Simulation summary

We ran r²SCAN+rVV10 on zinc silicon nitride (ZnSiN2) (I-42d) and found that its net magnetization is 0.0 μ_B/atom.

When Pb4CdCs2 (C2) is calculated with r²SCAN+rVV10, the calculated electronic band gap is 0.8 eV.

We ran r²SCAN on KHCl2 (I4/mcm) and found that its volume per atom is 24 A^3/atom.

We ran PET-OMat-S (machine-learned potential) on VTiCN (P3m1) and found that its lowest Γ-point phonon frequency excluding acoustic modes (imaginary reported as negative) is 240.1 1/cm.

We ran r²SCAN+D4 on HfNF (Pmmn) and found that its lowest zone-center optical phonon frequency is 95 1/cm, its maximum zone-center phonon frequency with LO-TO splitting is 776 1/cm and its smallest principal static dielectric constant is 6.51.

In experiments on unstrained SrTe (Fm-3m), the smallest direct gap is 3.6 eV (optical spectroscopy). When rock-salt SrTe (Fm-3m) (+3.6% biaxial strain in the (111) plane) is calculated with GLLB-SC, the calculated minimum direct band gap is 3.885 eV.

Experiment gives HfB2 (P6/mmm) a resistivity of 11 μΩ cm and a resistivity of 10 μΩ cm. When AlB2-type hafnium diboride (P6/mmm) is calculated with r²SCAN, the ρab (phonon-limited, 300 K) is 4.709 μΩ cm, the phonon-limited resistivity along the c axis at 300 K is 5.703 μΩ cm, the electron-phonon coupling constant λ is 0.135 and the electronic mean free path at T = 300 K is 45.88 nm.

We ran GGA-PBEsol on Ir2LaGe2 (I4/mmm) and found that its formation energy per atom is -0.8 eV per atom.

We ran HSE on BiLaTe (P4/nmm) and found that its calculated electronic band gap is 0.0 eV.

When CaRhGeSi (Cmcm) is calculated with r²SCAN, the volume per atom is 19 A^3/atom.

We ran HSE on In2ScCl4F (P4/mmm) and found that its calculated electronic band gap is 2.6 eV.

In the lab, RbGeBr3 (Pna21) shows a volume of 34.80 Å³/atom (diffraction). We ran r²SCAN+rVV10 on RbGeBr3 (Pna21) and found that its volume per atom is 34 A^3/atom.

When Mg2SF2 (P-3m1) is calculated with GGA-PBE, the calculated Eg^dir is 2.89 eV.

When VMn2Br6 (P2/m) is calculated with r²SCAN+rVV10, the formation energy per atom is -1.2 eV per atom.

Measurements on GaLiSi2O6 (P21/c) find a volume of 10.08 Å³/atom (250 K, diffraction). When GaLiSi2O6 (C2) is calculated with r²SCAN, the volume per atom is 17 A^3/atom.

We ran r²SCAN on Sr3P2N3 (Cmce) and found that its net magnetization is 0.0 μ_B/atom.

We ran r²SCAN on Ir4GeP (P4/mmm) and found that its calculated electronic band gap is 0.0 eV.

When Be2BaCl6 (P-1) is calculated with r²SCAN+rVV10, the net magnetization is 0.0 μ_B/atom.

When Cu2GdI5 (C2) is calculated with r²SCAN, the largest site-resolved magnetic moment is 7.00 Bohr magnetons, the saturation magnetic polarisation Js is 0.29 T and the lowest energy among non-FM spin configurations, referenced to FM is 0.0 meV per magnetic atom.

When the (111) surface of Ni3As (Pm-3m) (no spin) is calculated with GGA-PBE, the vacuum work function is 4.7 eV.

When WNbO2Cl6 (Imm2) is calculated with r²SCAN+rVV10, the volumetric mass density is 3.73 g/cc, the energy above the convex hull of competing phases is 24 meV/atom and the cohesive energy (E_coh) is 4.58 eV per atom.

We ran PBEsol with the coupling to phonons on Al2Pd5Sc (I4/mmm) and found that its Sommerfeld coefficient is 4.84 mJ/(mol K²).

We ran GGA-PBEsol on ScLiS2 (R-3m) and found that its volume per atom is 17 A^3/atom.

We ran PET-MAD, by classical dynamics on anticotunnite sodium sulfide (element: Na, temperature: 600, vacancies: 2) and found that its log₁₀ of the sodium self-diffusion coefficient (or its upper limit) from molecular dynamics with a universal machine-learning potential at 600 K with 2% of Na sites vacant is -5.93 cm²/s and its log₁₀ Na-ion conductivity (or upper bound) at 600 K with 2% Na vacancies from MD with a universal interatomic potential is -0.82 S/cm.